Calculated properties

compound  space group  case  method  remark  result  expt.
Ag2 Sr1  Imma  -  r2SCAN meta-GGA  -  real part of the relative permittivity at 633 nm -10; Im(ε) at 633 nm 15  -
Bi2Ge3Se6  R3m  holes  HSE06 + spin-orbit coupling  -  Seebeck coefficient α for a doping density of 1e+18/cm³ at 900 K -10 uV/K; Seebeck coefficient α for a doping density of 1e+19/cm³ at 900 K -10 uV/K; Seebeck coefficient α for a doping density of 1e+20/cm³ at 900 K -8 uV/K; Seebeck coefficient α for a doping density of 1e+21/cm³ at 900 K 10 uV/K  -
C3 Se6 Zr8  P2_1/m  -  r2SCAN meta-GGA  -  mean atomic volume 18.5 Å3/atom  -
Cs1 Se3 Tm1 Zn1  Cmcm  Tm_Cs, at the chemical potential limit most favorable to the defect  r²SCAN+rVV10 with HSE06 band edges  further charges may be stable  formation energy with the Fermi level at midgap 2.66 eV  -
Hf3N  R-3c  (11-23) surface  the study of adsorption in HSE06+D4 (starting from r²SCAN's structures)  -  ΔE_ads of H (HSE06-D4) -1.59 eV  -
hexagonal antiperovskite Ba3BiN  -  -  r²SCAN+rVV10  -  energy above the convex hull 0.0 meV per atom; cohesive energy of the solid 3.89 eV per atom; density ρ 6.30 g/cc; formation energy per atom including spin-orbit coupling -1.075 eV per atom  -
Ca1 N2 Sr3  C2/m  -  r²SCAN+rVV10  -  44 component of the elastic stiffness tensor in Voigt notation 18.3 GPa; 55 component of the elastic stiffness tensor in Voigt notation 27.8 GPa; 66 component of the elastic stiffness tensor in Voigt notation 13.3 GPa; 15 component of the elastic stiffness tensor in Voigt notation 0.3 GPa; 25 component of the elastic stiffness tensor in Voigt notation -9.8 GPa; 35 component of the elastic stiffness tensor in Voigt notation -16.4 GPa  -
Ba1 Cu1 Si3 Sr1  Fmmm  -  r2SCAN meta-GGA  -  imaginary part of the interband dielectric function at 0.5 eV 14; imaginary part of the interband dielectric function at 0.75 eV 19; imaginary part of the interband dielectric function at 1 eV 12; imaginary part of the interband dielectric function at 1.25 eV 10; imaginary part of the interband dielectric function at 1.5 eV 12; imaginary part of the interband dielectric function at 2 eV 9.5  -
beta-Si3N4  P63/m  -  DFT (PBEsol)  -  mean atomic volume 10.5 Å3/atom  volume = 10.40 Å³/atom (295 K, diffraction)
titanite-type CaSi2O5  C2/c  -  r2SCAN meta-GGA  -  G (polycrystalline average) 76.6 GPa; Young's modulus of a randomly oriented polycrystal 201 GPa; orientation-averaged Poisson's ratio 0.315; elastic constant C11 276 GPa; elastic constant C12 92.0 GPa; elastic constant C13 95.8 GPa  -
Na5Ce2F12  C2/m  -  r²SCAN+U  -  nearest-neighbour Ce–F distance 2.21 Å; nearest-neighbour Na–F distance 2.23 Å  -
film of cubic MgAg(100) on rhombohedral GaBO3(10-14)  -  -  r²SCAN+rVV10  this method failed a lab check: work of separation  ideal work of separation (W_sep) 1.38 J m⁻²  -
amorphous As8Se65Te27  -  -  r²SCAN+rVV10  a learned potential made the glass  density ρ 4.776 g/cc; Young's modulus E 14.861 GPa; mean coordination 2.132; average bond length d_avg 2.505 Å; formation energy 0.071 eV per atom  -
TaP2  C2/m  -  DFT-LDA  -  mean atomic volume 15.3 Å3/atom  -
Mg2Ni3O8  C2/m  at 300 K  r²SCAN+U  -  phonon thermal conductivity along the a axis 18 W/mK; lattice thermal conductivity along the b axis 29 W/mK; lattice thermal conductivity along [001] 30 W/mK  -
Cl8 K2 Pb1 U1  P2/m  -  r²SCAN+U shifted to the HSE06 gap  -  n (λ = 589 nm, E at 36° to a) 1.65; nb(589 nm) 1.74; refractive index at 38° from [001] at a wavelength of 589 nm 1.75  -
LaMg6Zn6  Immm  -  r2SCAN meta-GGA  -  bandwidth of hyperbolic dispersion 0.00 eV; average interband ε₂ between 800 and 2500 nm 62  -
ZnAlON  Pca21  at 300 K  r2SCAN meta-GGA  -  ω at 50% κph accumulation 80 1/cm; ω at 90% κph accumulation 305 1/cm  -
Ag1 Al3 F12 Tl2  R-3m  -  r²SCAN shifted to the HSE06 gap  -  long-wavelength refractive index 1.56; high-frequency dielectric constant ε∞ 2.44; real refractive index (589 nm) 1.58; long-wavelength refractive-index anisotropy 0.003; Δn at 589 nm 0.004; Abbe number Vd 57  -
O32 Pd1 Sn7 Sr16  P2/m  -  r²SCANh  -  formation energy -2.56 eV per atom  -
Ru2AlSi2  P-3m1  -  rMS-RPBEl  -  mean atomic volume 14.4 Å3/atom  -
amorphous Si75Zr25 oxynitride with 56% N  -  -  r²SCAN+rVV10  a learned potential made the glass  k_min(300 K) in the Cahill-Pohl model 1.3 W/mK; Cahill–Pohl κ_min in the high-temperature limit 1.6 W/mK; longitudinal elastic wave speed 7.27 km s⁻¹; shear wave velocity 4.10 km s⁻¹  -
D019 Mn3Ge  -  under biaxial strain of +2.4% in the (0001) plane  HSE06 hybrid DFT  -  computed band gap Eg 0.00 eV  unstrained Mn3Ge (phase not stated): band gap = 0 eV (a metal, no gap)
Mg1 Rh4 Sc5  P4/mmm  -  r2SCAN meta-GGA  -  volume-normalized absorption cross section of a small nanosphere in water (400–700 nm) 23 μm²/μm³; volume-normalized absorption cross section of a small nanosphere in water (700–1350 nm) 6.5 μm²/μm³  -
C1 Ca1 Cs1 F1 O3  P-6m2  -  AM05  -  computed direct band gap 4.546 eV  -
Ca1 Fe1 P2 Rh1  F222  F222 site ordering  DFT (PBEsol)  doubtful: it relaxed to a cell whose proportions differ from the given one's by over 8%  D(E) averaged from about 0.4 eV below to about 0.4 eV above EF 0.528 states/eV per atom; configurational energy (I-4m2 ordering taken as zero) -26.01 meV per atom  -
Fe1 Ir2 Rh1  I-4m2  -  PBEsol+DMFT  -  largest long-lived d-shell local moment in the paramagnetic state 1.960 Bohr magnetons; highest instantaneous on-site magnetic moment of the d electrons 2.493 Bohr magnetons; quasiparticle mass enhancement 1/Z 2.812  -
Cs1 Er1 Te3 Zn1  Cmcm  -  DFT-LDA  -  formation energy -1.08 eV per atom  -
Ir1 La4 Pt1 Se2  P2/m  -  r²SCAN+rVV10  -  formation energy -1.60 eV per atom  -
O3 Pd1 Sr2  C2/c  temperature: 300  Boltzmann equation in r²SCAN  -  directionally averaged lattice contribution to the thermal conductivity at 300 K (DFT, r2SCAN) 2.07 W/mK; minimum over directions of the lattice thermal conductivity κl at 300 K from r2SCAN Boltzmann transport 1.84 W/mK; lattice thermal conductivity anisotropy ratio κ_max/κ_min at 300 K (BTE, r2SCAN) 1.25; mean relative phonon linewidth at 300 K (BTE, r2SCAN) 5.48 %; relative coherence contribution to the lattice thermal conductivity at 300 K (BTE, r2SCAN) 18.69 %  -
Ac1 Al3 Ca1 O7  P2_1  -  r2SCAN meta-GGA  -  first-order pressure coefficient of the electronic gap 23.4 meV/GPa; computed dE_g/d ln V -2.70 eV; computed volume deformation potential of the minimum direct band gap -2.39 eV; modulus of hydrostatic compression 116 GPa  -
O8 V1 W3  Pmmn  -  PBEsol+DMFT  -  largest long-lived d-shell local moment in the paramagnetic state 0.634 Bohr magnetons; highest instantaneous on-site magnetic moment of the d electrons 1.739 Bohr magnetons; quasiparticle mass enhancement 1/Z 1.432  -